Q: What does DFT-PBEsol give for Co4Nb2O9 [P-3c1] (remark: in its own antiferromagnetic order)?
A: The net magnetic moment μ is 0.00 Bohr magnetons per atom.

Q: What does r2SCAN+rVV10 give for SrSb2F12 [P-1]?
A: The convex hull distance ΔE_hull is 0.0 meV per atom, the crystal binding energy relative to isolated atoms is 4.12 eV atom⁻¹, the crystallographic density Dx is 4.73 g cm⁻³ and the heat of formation with spin-orbit effects included is -2.906 eV atom⁻¹.

Q: What does r2SCAN+rVV10 with HSE06 band edges give for a tungsten mononitride (0001) contact on calcium carbonate (0001) (remark: this method failed a lab check: a barrier's change between two metals on one substrate)?
A: The ΦBn is 3.18 eV and the ΦBp is 3.95 eV.

Task: estimate the r2SCAN+rVV10 result for HoMgPt [P-62m, No. 189] (partner: Mg(0001)).
Answer: adhesion energy per unit area on Mg(0001) calculated with r2SCAN+rVV10 1.81 J m-2 and Wad/W_coh with Mg(0001) (r²SCAN+rVV10) 1.28

Task: estimate the DFT-r2SCAN result for Pd2Bi [I4/mmm].
Answer: electronic DOS at the Fermi energy 0.39 per eV per atom

When SrBi2O6 (P-31m) is measured, a = 5.541, c = 5.34 Å (diffraction).
Q: What does PBE+D3 give for SrBi2O6 [P-31m]?
A: The lattice parameter along the a axis is 5.614 Å and the cell length c is 5.329 Å.

Q: What does DFT-r2SCAN give for Ag3In [I4/mmm]?
A: The optical reflectivity R at 450 nm is 72 %, the optical reflectivity R at 550 nm is 69 %, the optical reflectivity R at 633 nm is 77 % and the optical reflectivity R at 650 nm is 79 %.

Task: estimate the DFT-r2SCAN result for K3Bi5(PO4)6 [C2/c].
Answer: average K Bader charge 0.89 e, average Bi Bader charge 2.15 e, average P Bader charge 3.86 e and average O Bader charge -1.52 e

Task: estimate the DFT-r2SCAN result for B5Y2 [C2/c, No. 15].
Answer: maximum ρλ over the transport axes 46.2 ×10⁻¹⁶ Ω m²

Task: estimate the GW (G₀W₀@HSE06) result for Heusler Ru2SnTi [Fm-3m, No. 225].
Answer: theoretical electronic band gap 0.42 eV

Q: What does r2SCAN+U+rVV10 give for FeTaO4 [P-1]?
A: The theoretical electronic band gap is 2.66 eV.

Task: estimate the DFT-r2SCAN result for ordered Ba1.5Sr0.5MgSi2O7 [Cm, No. 8].
Answer: Fröhlich α (electrons) 2.68, electron polaron binding energy 146 meV, e⁻ polaron eff. mass 0.82 m0, hole Fröhlich coupling constant 11.1 and average energy of the polar longitudinal-optic modes 53 meV

Task: estimate the DFT-r2SCAN result for Al3Au2NiSc2Zr [Amm2, No. 38].
Answer: shear modulus G 49.1 GPa, modulus of elasticity in tension 130 GPa, Poisson ratio 0.33, crystallographic density Dx 7.50 g cm⁻³, bulk modulus under hydrostatic loading 125 GPa and universal anisotropy factor AU 2.2

Q: What does DFT-r2SCAN give for GaGeZr [Cmcm, No. 63]?
A: The wavelength at the reflectance minimum is 720 nm and the reflectance at the dip is 48 %.

Q: What does r2SCAN+rVV10 give for Fd-3m YPt2(110) on P3121 Te(10-10) (remark: this method failed a lab check: work of separation)?
A: The ideal work of separation (W_sep) is 1.99 J m-2.

Q: What does r2SCAN+rVV10 give for Mg5MnSb4 [P3m1] (remark: without LO-TO splitting)?
A: The ω_max(Γ) is 258 cm⁻¹.

Task: estimate the DFT-r2SCAN result for Ag substituting for Pd in delta-Pd2Al3 [P-3m1] (3.57% Ag).
Answer: DOS within ~0.4 eV of EF 0.218 states/eV per atom

Task: estimate the DFT-HSE06 result for a random alloy of InTa0.35Nb0.65O4 [P2/c].
Answer: Ec(k ≈ (0.23, 0, −0.4)) − E_VBM 5.00 eV, Eg to the CB edge at the BZ-boundary k-point (0, 0.5, 0) 5.00 eV, Ec(k ≈ (0.04, 0.5, −0.13)) − E_VBM 5.02 eV and Ec(k ≈ (0.27, 0.5, −0.36)) − E_VBM 5.18 eV

Q: What does DFT-HSE06 give for KLa2NbO6 [C2/m, No. 12] (+3% biaxial strain in the (010) plane, other dimensions held)?
A: The theoretical electronic band gap is 5.24 eV.

Q: What does r2SCAN+U give for VOF (vanadium(III) oxyfluoride) [C2, No. 5]?
A: The saturation magnetic polarisation Js is 0.71 T.

Q: What does DFT-r2SCAN give for WH (tungsten monohydride) [P6_3/mmc, No. 194]?
A: The unscreened Drude plasma frequency ħω_p is 5.11 eV, the smallest principal value of unscreened ħω_p is 3.64 eV, the solar absorptance of an opaque sample is 46 %, the luminous transmittance of a 10 nm thick film is 23 %, the energy width ΔE of the hyperbolic window is 0.00 eV and the average interband contribution to Im(ε) in the 800–2500 nm range is 24.

Task: estimate the DFT-r2SCAN result for AlGa4InSb6 [P3m1, No. 156] (-3% uniaxial strain along [11-20]).
Answer: lowest ω_opt(Γ) (< 0 if imaginary) 27.53 cm⁻¹

Q: What does r2SCAN+rVV10 give for C15H18O2S [P21]?
A: The convex hull distance ΔE_hull is 187 meV per atom, the crystal binding energy relative to isolated atoms is 4.74 eV atom⁻¹ and the crystallographic density Dx is 1.30 g cm⁻³.

Q: What does r2SCAN+rVV10 shifted to the HSE06 gap give for C5H14AsNO4 [P2_1, No. 4]?
A: The n (λ = 589 nm, E at 4° to c) is 1.58, the refractive index at 589 nm for light polarized along b is 1.59 and the refractive index at 589 nm for light polarized almost perpendicular to the bc plane is 1.61.

Q: What does r2SCAN with spin–orbit coupling give for free holes in B2BiCaGaO7 [Cmm2, No. 35]?
A: The thermopower S with 1e+18 carriers/cm³ at 900 K is 798 μV K⁻¹, the thermopower S with 1e+19 carriers/cm³ at 900 K is 600 μV K⁻¹, the thermopower S with 1e+20 carriers/cm³ at 900 K is 402 μV K⁻¹ and the thermopower S with 1e+21 carriers/cm³ at 900 K is 207 μV K⁻¹.

Q: What does DFT-PBEsol give for MnSe5Ta [P2_1/m, No. 11] (remark: not the ground state)?
A: The net magnetic moment μ is 0.53 Bohr magnetons per atom.

Task: estimate the r2SCAN+rVV10 result for Cr2RhTe6 [P-31m].
Answer: net magnetic moment μ 0.00 Bohr magnetons per atom

Q: What does DFT-r2SCAN give for KN2Nb [P3_121, No. 152]?
A: The average volume per atom is 18.2 Å^3/atom.

Task: estimate the PBEsol+DMFT result for AlIr2Mo [P4/mmm, No. 123].
Answer: long-time d-shell moment in the paramagnet (maximum over sites) 0.074 Bohr magnetons, largest instantaneous d-shell magnetic moment 1.762 Bohr magnetons and quasiparticle mass renormalisation 1.074

Task: estimate the WC result for Ag2CrSe2F [Pmmn] (spins alternating (010) planes).
Answer: net magnetic moment μ 0.00 Bohr magnetons per atom

Q: What does DFT-r2SCAN give for MgHg2Zn3Se6 [P3m1]?
A: The lowest ω_opt(Γ) (< 0 if imaginary) is 18.17 cm⁻¹.

Q: What does DFT (LDA) give for ordered AlSe0.2S0.8 [Immm, No. 71] (remark: doubtful: it includes the strain energy of another functional's geometry)?
A: The E_f is -0.65 eV atom⁻¹.